optB86b-vdW predicts that Al4BAs5 (space group R3m) (remark: doubtful: it includes the strain energy of another functional's geometry) has an energy of formation of -0.26 eV per atom.
DFT (r2SCAN) gives Ba2CaMoO6 (space group C2/m) a distance to the next valence band of 0.00 eV.
DFT (r2SCAN) predicts that Mn2Co3Ga (space group R-3m) has a net moment of 2.15 μB per atom.
DFT-PBEsol predicts that ordered GaP0.8Sb0.2 (100) (space group I-4) (13.2 Å film) has a surface energy of 1.03 J/m².
DFT (r2SCAN) gives Ta substituting for Nb (site 1 of 3) in Nb3MoAl2C2 (space group P3m1) (1 in 12) a density of states within about 0.4 eV of the Fermi level of 0.367 states/eV per atom.
DFT (r2SCAN) predicts that Cu2PtAl (space group I-4m2) has a plasma frequency of 7.10 eV, a rms Fermi velocity of 8.95 ×10⁵ m/s, a resistivity times mean free path of 9.19 ×10⁻¹⁶ Ω m², a lowest plasma frequency of 6.27 eV, a highest plasma frequency of 8.52 eV and a resistivity times mean free path along best axis of 6.82 ×10⁻¹⁶ Ω m².
r2SCAN+rVV10 with HSE06 band edges predicts that Fm-3m NdTe(100) on Cmc21 Si2N2O(110) (remark: this method failed a lab check: a barrier's change between two metals on one substrate; 4f levels left out) has an electron barrier of 3.44 eV and a hole barrier of 3.21 eV.
DFT (r2SCAN) predicts that Co3WN5 (space group P3m1) has a volume of 9.7 Å³ per atom.
r2SCAN+rVV10 predicts that TlH4Cl (space group C2/m) has a mean Bader basin volume (Tl) of 32.1 Å³, a mean Bader basin volume (H) of 8.7 Å³ and a mean Bader basin volume (Cl) of 32.5 Å³.
r2SCAN with spin–orbit coupling gives n-type conduction in IrGa2 (space group Cmcm) (remark: The undoped crystal's own electrons and holes change the coefficient by 10 μV/K or more up to 10²¹ per cm³ at 300 K, up to 10²¹ at 600 K and up to 10²¹ at 900 K, and the second set's often at heavier doping and lower temperature too. Those values, of which some even have their sign reversed, hang on the overlap, and on giving electrons and holes the same relaxation time. HSE06 gives these bands no gap) a Seebeck coefficient at 300 K (doping 1e+18 per cm³) of 1 μV/K, a Seebeck coefficient at 300 K (doping 1e+19 per cm³) of 1 μV/K, a Seebeck coefficient at 300 K (doping 1e+20 per cm³) of 1 μV/K and a Seebeck coefficient at 300 K (doping 1e+21 per cm³) of 3 μV/K.
hybrid DFT (HSE06) predicts that LaPdSbO6 (space group P-31c) has a computed band gap of 3.63 eV.
DFT (r2SCAN) predicts that La2Ir3PtP4 (space group P-4m2) has a plasma frequency of 3.10 eV, a rms Fermi velocity of 4.06 ×10⁵ m/s, a resistivity times mean free path of 22.4 ×10⁻¹⁶ Ω m², a lowest plasma frequency of 2.32 eV, a highest plasma frequency of 3.43 eV and a resistivity times mean free path along best axis of 18.2 ×10⁻¹⁶ Ω m².
r2SCAN+rVV10 gives Rb3CmP2S8 (space group P2_1) a sizes of spin moments (with spin-orbit coupling, Cm) of 6.57 μB and a net spin moment (with spin-orbit coupling) of 6.84 μB per formula unit.
DFT (r2SCAN) gives Y2Pd2Sn (space group P4/mbm) a states at the Fermi level per eV per atom of its element (Y 4d) of 0.67, a states at the Fermi level per eV per atom of its element (Pd 4d) of 0.12, a states at the Fermi level per eV per atom of its element (Sn 5s) of 0.034 and a states at the Fermi level per eV per atom of its element (Sn 5p) of 0.39.
DFT (r2SCAN) predicts that Ba2(OH)2ICl (space group P3m1) has a nearest neighbours (O–H) of 0.97 Å, a nearest neighbours (Ba–O) of 2.67 Å, a nearest neighbours (H–Cl) of 3.03 Å and a nearest neighbours (H–I) of 3.24 Å.
DFT (r2SCAN) gives Ca6AlSi2 (space group Immm) an energy above hull of 65 meV/atom, a cohesive energy of 3.19 eV/atom and a density of 2.03 g/cm³.
r2SCAN+U+rVV10 gives TlMnIBr2 (space group P2_1/m) an energy above hull of 70 meV/atom, a density of 5.41 g/cm³ and a formation energy with spin-orbit coupling of -0.935 eV/atom.
DFT (r2SCAN) gives AgZn2AlSe4 (space group I-42m) an energy above hull of 10 meV/atom, a cohesive energy of 3.22 eV/atom and a density of 5.10 g/cm³.
DFT (LDA) predicts that ordered LiTaSe1.5S0.5 (space group P3m1) has a volume of 16.4 Å³ per atom.
DFT (r2SCAN) gives Mg2Ge2P3N (space group C2) (remark: doubtful) a hole mass (harmonic mean over directions) of 0.939 m_e.
DFT (r2SCAN) predicts that Ta3Nb8 (space group C2/m) has a shear modulus of 37.3 GPa, a Young's modulus of 105 GPa, a Poisson ratio of 0.40, a density of 10.8 g/cm³, a hydrostatic bulk modulus of 182 GPa and a universal anisotropy index of 0.74.
In the lab, unstrained Cu2MnSnSe4 (kesterite, I-4) shows a band gap of 0.88 eV (direct). DFT (LDA) gives stannite copper manganese tin selenide (+2% biaxial strain in the (001) plane) a computed band gap of 0.00 eV.
DFT (r2SCAN) gives CuInAl4Se8 (space group C2) an energy above hull of 0.0 meV/atom, a cohesive energy of 3.80 eV/atom and a density of 4.39 g/cm³.
hybrid DFT (HSE06) predicts that K7N12Cl (space group R-3) has a computed band gap of 1.03 eV.
r2SCAN with HSE06 band edges gives a sulfur-on-oxygen substitution in calcium metaphosphate (CaP2O6) (space group Cc) (site 4a at 0.32 0.4 0.37, in the growth that favours it most) (remark: further charges may be stable) a formation energy with Fermi level at valence band top (charge +2) of -1.66 eV, a formation energy with Fermi level at valence band top (charge +1) of -0.39 eV and a formation energy with Fermi level at valence band top (charge 0) of 1.10 eV.
DFT (r2SCAN) predicts that BaCdIn3 (space group I-4m2) (+1% uniaxial strain along [100]) has a lowest optical phonon at the zone centre (negative if imaginary) of 30.06 cm⁻¹.
DFT (r2SCAN) predicts that the (01-12) surface of HfNi3 (space group R-3m) (ending in 2 Ni over HfNi) has a work function of 4.58 eV.
HSE06+D3 predicts that CuPI5 (space group P3) has a net moment of 0.00 μB per atom.
r2SCAN+rVV10 predicts that Rb2PtI5 (space group Cmmm) has an electrons per atom (filled shells, Rb 4p) of 6.0, a band centre from the Fermi level (filled shells, Rb 4p) of -11.44 eV, an electrons per atom (filled shells, Pt 5d) of 8.7, a band centre from the Fermi level (filled shells, Pt 5d) of -3.73 eV, an electrons per atom (filled shells, I 5p) of 5.4 and a band centre from the Fermi level (filled shells, I 5p) of -2.68 eV.
r2SCAN+rVV10 predicts that InSbTe3 (space group R3m) has a mean Bader charge (In) of 0.87 e, a mean Bader charge (Sb) of 0.60 e and a mean Bader charge (Te) of -0.49 e.
As measured, MnWO4 (P2/c) has a bulk modulus of 131 GPa (single crystal, high-pressure single-crystal diffraction of Macavei and Schulz). AM05, under hydrostatic pressure predicts that MnWO4 (space group P2/c) has a bulk modulus of 125 GPa.
r2SCAN shifted to the HSE06 gap predicts that BiP4O12 (space group C2/c) has a refractive index at long wavelengths of 2.08, an electronic permittivity of 4.32, a refractive index at 589 nm of 1.53, a birefringence at long wavelengths of 0.142, a birefringence at 589 nm of 0.704 and an onset of direct absorption at 1 per μm of 1.28 eV.